Computed values

With HSE, we obtain for InGaF₄ (Cmcm) a high-frequency dielectric constant of 2.89, an index of refraction (n) of 1.70, a birefringence δ of 0.148, a reflectance in the transparent region below the gap of 0.067 and an electronic polarisability of 8.72 Å³ per formula unit.
Calculations on cubic Fe(110) on top of α-GaF₃(10-14) with r2SCAN+rVV10 yield a minimum interfacial distance of 2.00 angstrom and a dipole potential step across the interface of -2.79 eV.
Calculations on Tl4Ba3O9 (R3) with r²SCAN yield an average volume per atom of 17.0 Å^3/atom.
With r2SCAN+rVV10, we obtain for BiGaO₂(CO₃) (P2₁/c) an E_f of -1.64 eV per atom.
Calculations on melt-quenched amorphous iron-cobalt-boron (36 at.% Fe, 34 at.% Co and 30 at.% B) with r²SCAN (remark: a learned potential made the glass; this method failed its lab check) yield a vibrational thermal conductivity κ_vib (300 K) of 0.87 W/(m K).
Calculations on Ca2LaNi4Al2 (C2/m) with r²SCAN yield a lightness in the CIE L*a*b* color space of 79, an a* (CIELAB colour) of 0.00, a CIELAB yellow-blue coordinate b* of 1 and a colour coordinate C* (CIELAB) of 1.
Calculations on Cu₅Au₄Zn (C2/m) with r²SCAN yield a bulk elastic modulus of 154 GPa.
Calculations on MnNiPd2 (P4/mmm) with r²SCAN yield a C_abs/V of a small sphere in water (400–700 nm) of 14 μm²/μm³ and a C_abs/V of a small sphere in water (700–1350 nm) of 5.9 μm²/μm³.
With r2SCAN+rVV10, we obtain for palladium diacetate (P2₁/m) an average volume per atom of 10.8 Å^3/atom. Experiment gives PdH6C4O4 (P21/m) a volume of 11.56 Å³/atom (293 K, diffraction).
Calculations on Ag6GaSb (P4/mmm) with r²SCAN yield an elastic stiffness constant C11 of 116 GPa, an elastic stiffness constant C12 of 81.3 GPa, an elastic stiffness constant C13 of 81.0 GPa, an elastic stiffness constant C33 of 112 GPa, an elastic stiffness constant C44 of 26.1 GPa and an elastic stiffness constant C66 of 33.3 GPa.
Calculations on alpha-dysprosium sesquisulfide with HSE (remark: 4f levels left out) yield a calculated energy band gap of 1.34 eV. Experimentally, Dy2S3 (Pnma) has a band gap of 1.77 eV (orthorhombic).
With r2SCAN+rVV10, we obtain for K2InNpBr8 (P2/m) an electron effective mass mn* (density of states) of 0.62 m₀, an effective conduction band density of states (300 K) of 1.2e+19 cm^-3, an energy distance to the next-lowest conduction band with the same spin orientation of 0.75 eV, an E_CBM(opposite spin) − E_CBM of 0.11 eV, an effective mass of a hole (m*h) of 27 m₀ and a DOS effective mass m*_DOS (holes) of 8.9 m₀.
Calculations on CS14 (R-3m) (at 3 GPa) with vdW-DF-cx yield a lowest zone-centre optic mode frequency (negative when imaginary) of 47.83 1/cm.
Calculations on TlBaAsS4 (P21/m) (at 300 K) with r2SCAN+rVV10 yield a lattice thermal conductivity along the a axis within a single 100 nm grain of 0.35 W/(m K), a phonon thermal conductivity in the b direction inside one 100 nm grain of 0.54 W/(m K) and a c-axis κph within one 100 nm crystallite of 0.35 W/(m K).
With r2SCAN+rVV10, we obtain for matlockite-type lead fluoride iodide an electron occupation of the 6s subshell per lead atom of 1.9, a Pb 6s-band center vs. VBM (occupied states) of -6.56 eV, an electron occupation of the 6p subshell per lead atom of 1.1, a Pb 6p-band center vs. VBM (occupied states) of -3.68 eV, an electron occupation of the 5p subshell per iodine atom of 5.3 and an I 5p-band center vs. VBM (occupied states) of -1.28 eV.
Calculations on MnHC2O3 (P21/c) with r²SCAN yield an electron occupation of the 2p subshell per oxygen atom of 4.9 and an O 2p-band center vs. VBM (occupied states) of -5.50 eV.